{"formula": "potassium hexabromoosmate(IV)", "sg": "C2/m", "case": "(110) face, film thickness 17.6 Å", "xc": "DFT (PBEsol)", "calculated band gap E_g [eV]": 0.00}
{"formula": "Cd2HfSiO6", "sg": "P2_1/c", "xc": "hybrid DFT (HSE06)", "calculated band gap E_g [eV]": 3.90}
{"formula": "magnesium metaniobate", "sg": "P-31m", "case": "lattice parameters set to MgV2O6 values", "xc": "GW (G0W0@r2SCAN)", "calculated band gap E_g [eV]": 4.81, "experiment": "unstrained MgNb2O6 (Pbcn): optical gap 4.2 eV (single crystal, 15 K, optical absorption edge)"}
{"formula": "anti-ReO3 cuprous nitride", "case": "sheared by +1.8% between the [001] and [110] axes", "xc": "hybrid DFT (HSE06)", "calculated band gap E_g [eV]": 0.92, "experiment": "unstrained Cu3N (anti-ReO3, Pm-3m): optical gap 1.92 eV (UV-vis absorption)"}
{"formula": "Aurivillius-phase lead bismuth niobate", "sg": "Cmc2_1", "xc": "hybrid DFT (HSE06)", "calculated band gap E_g [eV]": 3.45, "experiment": "band gap 2.88 eV (Aurivillius, undoped, single-phase)"}
{"formula": "CuSi2P3", "sg": "Imm2", "xc": "hybrid DFT (HSE06)", "calculated band gap E_g [eV]": 0.27}
{"formula": "disodium telluride", "sg": "Fm-3m", "xc": "HSEsol", "calculated band gap E_g [eV]": 2.84}
{"formula": "Mg2CdZnTe4", "sg": "Cm", "case": "-0.75% uniaxial deformation along [010]", "xc": "DFT-LDA", "calculated band gap E_g [eV]": 1.18}
{"formula": "pyrophanite (manganese(II) titanate)", "xc": "r2SCAN+U", "calculated band gap E_g [eV]": 2.64}
{"formula": "HfTiS3Se", "sg": "Pm", "xc": "HSE06+D3", "calculated band gap E_g [eV]": 0.75}
{"formula": "NaAlH4", "sg": "I41/a", "case": "(101) surface, 9.0 Å film", "xc": "hybrid DFT (HSE06)", "calculated band gap E_g [eV]": 5.50}
{"formula": "magnesium germanium nitride", "sg": "I-42d", "xc": "hybrid DFT (HSE06)", "calculated band gap E_g [eV]": 3.96, "experiment": "MgGeN2 (Pna21): band gap 4.28 eV (film, optical transmittance)"}
{"formula": "Zr2InN", "sg": "Cmcm", "xc": "HSEsol", "calculated band gap E_g [eV]": 0.00}
{"formula": "K4RhIr3S8", "sg": "R-3m", "xc": "DFT (r2SCAN)", "calculated band gap E_g [eV]": 1.17}
{"formula": "CuAg2In", "sg": "I4/mmm", "xc": "HISS", "calculated band gap E_g [eV]": 0.00}
{"formula": "B4As3S4", "sg": "P-3", "xc": "G0W0 with spin-orbit coupling", "calculated band gap E_g [eV]": 2.35}